Formula, Space group, Case, Method, Remark, Result, expt.
CaIn2, P63/mmc, -, revTPSS, -, heat of formation -0.46 eV/atom, -
P63/mmc BaAgP(10-10) on C2/m MgV2O6(001), -, -, r2SCAN+rVV10, -, work per unit area to separate the interface into two free surfaces 1.08 J m-2; closest atomic contact across the interface 2.23 Å; dipole-induced potential shift at the interface -0.63 eV, -
monoclinic K₂Zn(SO₄)₂, P2₁/c, -, r2SCAN, -, number of 3p electrons per potassium atom in filled states 6.0; K 3p-band center vs. VBM (occupied states) -10.93 eV; number of 3d electrons per zinc atom in filled states 10; Zn 3d-band center vs. VBM (occupied states) -4.04 eV; number of 3p electrons per sulfur atom in filled states 1.2; S 3p-band center vs. VBM (occupied states) -5.97 eV, -
vaterite lutetium orthoborate, C2/c, -, PBE0, -, theoretical electronic band gap 8.12 eV, -
"a-PbO–Bi₂O₃–SiO₂ (27.4 mol% PbO, 3.9 mol% Bi₂O₃, 68.7 mol% SiO₂)", -, -, r2SCAN+rVV10, a learned potential made the glass, isochoric specific heat capacity from harmonic phonons at 100 K 0.176 kJ/(kg K); isochoric specific heat capacity from harmonic phonons at 150 K 0.246 kJ/(kg K); isochoric specific heat capacity from harmonic phonons at 200 K 0.302 kJ/(kg K); isochoric specific heat capacity from harmonic phonons at 250 K 0.348 kJ/(kg K); isochoric specific heat capacity from harmonic phonons at 300 K 0.386 kJ/(kg K); isochoric specific heat capacity from harmonic phonons at 400 K 0.442 kJ/(kg K), -
half-Heusler titanium nickel stannide, -, -, HSE06+D3, -, bulk elastic modulus 157 GPa, bulk modulus 124.9 GPa
trigonal K₃ScOs₂O₉, P-3m1, -, HSE06, -, largest magnitude of the magnetisation integrated over one Os-centred atomic sphere 0.64 Bohr magnetons, -
MgScNpO6, P-31c, -, r2SCAN shifted to the HSE06 gap, -, index of refraction at 589 nm for light polarized perpendicular to the c-axis 2.34; nc(589 nm) 2.24, -
orthorhombic WCrB, Pmma, -, r2SCAN, -, (ρλ)_max (worst transport axis) 29.2 ×10⁻¹⁶ Ω m²; charge-current spin polarization Pj 6 %, -
Mo2NiPt, Pmmn, -, r2SCAN, -, number of 4d electrons per molybdenum atom in filled states 5.3; centroid of the occupied Mo 4d PDOS (EF = 0) -2.84 eV; number of 3d electrons per nickel atom in filled states 8.8; centroid of the occupied Ni 3d PDOS (EF = 0) -2.21 eV; number of 5d electrons per platinum atom in filled states 8.8; centroid of the occupied Pt 5d PDOS (EF = 0) -4.54 eV, -
monoclinic Hf₅VC₆, C2/m, -, PBEsol+DMFT, -, long-time d-shell moment in the paramagnet (maximum over sites) 0.185 Bohr magnetons; instantaneous d-shell moment (maximum over sites) 1.735 Bohr magnetons; quasiparticle mass enhancement 1.103, -
La2YP3, I4/mmm, -, r2SCAN+rVV10, -, volume-specific absorption cross-section σ_abs/V of a small sphere in H₂O (400–700 nm) 11 μm²/μm³; volume-specific absorption cross-section σ_abs/V of a small sphere in H₂O (700–1350 nm) 4.6 μm²/μm³, -
orthorhombic Sc₂Hf₄AsP, Amm2, periodic 1/1 multilayer, SevenNet-l3i5 (machine-learned potential), -, ΘD (elastic) 249.2 K, -
Mg3ZnS4, P-43m, -, PBEsol, -, heat of formation -1.26 eV/atom, -
NaCe2N3, Immm, -, r2SCAN, -, energy above hull (E_hull) 0.0 meV per atom; cohesive energy (E_coh) 5.21 eV/atom; density ρ 6.12 g/cc, -
monoclinic TlNdP₂S₇, P2₁/c, -, r2SCAN+rVV10 shifted to the HSE06 gap, -, refractive index extrapolated to infinite wavelength 2.40; high-frequency dielectric constant ε∞ 5.76; 589 nm refractive index 2.52; long-wavelength birefringence 0.061; refractive-index anisotropy at 589 nm 0.077; Abbe number (νd) 15, -
orthorhombic Fe₃Pt₃Cu₂, Immm, -, r2SCAN, -, Fermi-level density of states g(EF) in the presence of SOC 0.44 per eV per atom; cohesive energy including spin-orbit coupling 4.83 eV/atom, -
double perovskite Ba₂CaTeO₆, -, Hᵢ, HSE06, -, (+1/-1) level relative to the valence band maximum 3.87 eV; (+1/-1) level's depth below the conduction band minimum 1.36 eV, -
cubic Ag₃AuTe₂, I4₁32, -, HSE06, -, theoretical lowest direct bandgap 0.64 eV, "band gap 0.58 eV (cubic petzite, powder, 300 K, UV-Vis-NIR diffuse reflectance)"
monoclinic barium metavanadate, C2/m, -, HSE06, -, theoretical electronic band gap 4.53 eV, -
orthorhombic FrAuS₂, Cmcm, -, r2SCAN+rVV10, -, density-of-states mass of conduction electrons 1.9 mₑ; effective density of states in the conduction band at 300 K 6.4e+19 cm^-3; ΔE to next CB 0.00 eV; hole effective mass 1.3 mₑ; density of states effective mass of holes 3.3 mₑ; 300 K effective density of valence-band states NV 1.5e+20 cm^-3, -
Ca2NpVO6, P21/c, -, r2SCAN+U, -, abs(m_spin) on Np (SOC) 1.76 Bohr magnetons; abs(m_spin) on V (SOC) 1.48 Bohr magnetons; total ms (with SOC) 3.88 μB per formula unit, -
tetragonal HfO₂(001)/tetragonal MnF₂(100) interface, -, -, r2SCAN+rVV10, -, work per unit area to separate the interface into two free surfaces 1.55 J m-2; closest atomic contact across the interface 2.00 Å; dipole-induced potential shift at the interface 1.11 eV, -
chalcopyrite AgAlSe2, I-42d, "Si on Al's site, in the growth that favours it most", r2SCAN with HSE06 band edges, -, formation energy at the VBM for charge state +1 -0.61 eV; formation energy at the VBM for charge state 0 1.61 eV; formation energy at the VBM for charge state -1 3.58 eV, -